According to DFT (r2SCAN), Mg2Cd2HgSe5 in Imm2 has a total (electronic + ionic) dielectric constant of 10.3.

According to r2SCAN and r2SCAN+rVV10, Sn2P2Se6 in P2_1/c has a total (electronic + ionic) dielectric constant of 41.3.

At the r2SCAN and r2SCAN+rVV10 level, CsErSiS4 in P2_12_12_1 shows a total (electronic + ionic) dielectric constant of 9.0.

According to PBEsol+U, Sc2V3O8 in P-1 has a total (electronic + ionic) dielectric constant of 21.5.

According to DFT-PBEsol, CuGaCl4 in I-4 has a total (electronic + ionic) dielectric constant of 5.0.

According to r2SCAN and r2SCAN+rVV10, Ho2MgSe4 spinel has a total (electronic + ionic) dielectric constant of 12.5.

According to r2SCAN and r2SCAN+rVV10, GeSbTe in Pnna has a total (electronic + ionic) dielectric constant of 15.4.

At the DFT (r2SCAN) level, HfSiO4 in Cmmm shows a total (electronic + ionic) dielectric constant of 23.6. Measurements on HfSiO4 (I41/amd) find a static permittivity of 9.71 (powder, LCR meter at 1 MHz).

According to DFT (r2SCAN), YCuS2 in P2/m has a total (electronic + ionic) dielectric constant of 14.0.

According to r2SCAN and r2SCAN+rVV10, SnO in Pca2_1 has a total (electronic + ionic) dielectric constant of 11.6. As measured, SnO (tP4, P4/nmm) has a static permittivity of 9.72.

According to DFT-PBEsol, InGa3Al2N6 in C222 (-3% biaxial strain in the (001) plane) has a total (electronic + ionic) dielectric constant of 10.0.

According to r2SCAN and r2SCAN+rVV10, SnTe in Pnma has a total (electronic + ionic) dielectric constant of 38.2. Measurements on SnTe (Fm-3m) find a static permittivity of 1770 (298 K, from infrared).

At the DFT (r2SCAN) level, scheelite YNbO4 (-0.75% uniaxial strain along [001]) shows a total (electronic + ionic) dielectric constant of 18.9.

At the DFT (r2SCAN) level, BaGeAs2O8 in C2/m (-3% biaxial strain in the (001) plane, other dimensions held) shows a total (electronic + ionic) dielectric constant of 8.8.

According to DFT (r2SCAN), MgZn5GeO8 in Immm has a total (electronic + ionic) dielectric constant of 15.2.

According to DFT-PBEsol, BaSnO3 in C2/m has a total (electronic + ionic) dielectric constant of 13.9. In the lab, BaSnO3 (Pm-3m) shows a static permittivity of 18 (298 K, at 2.5 MHz).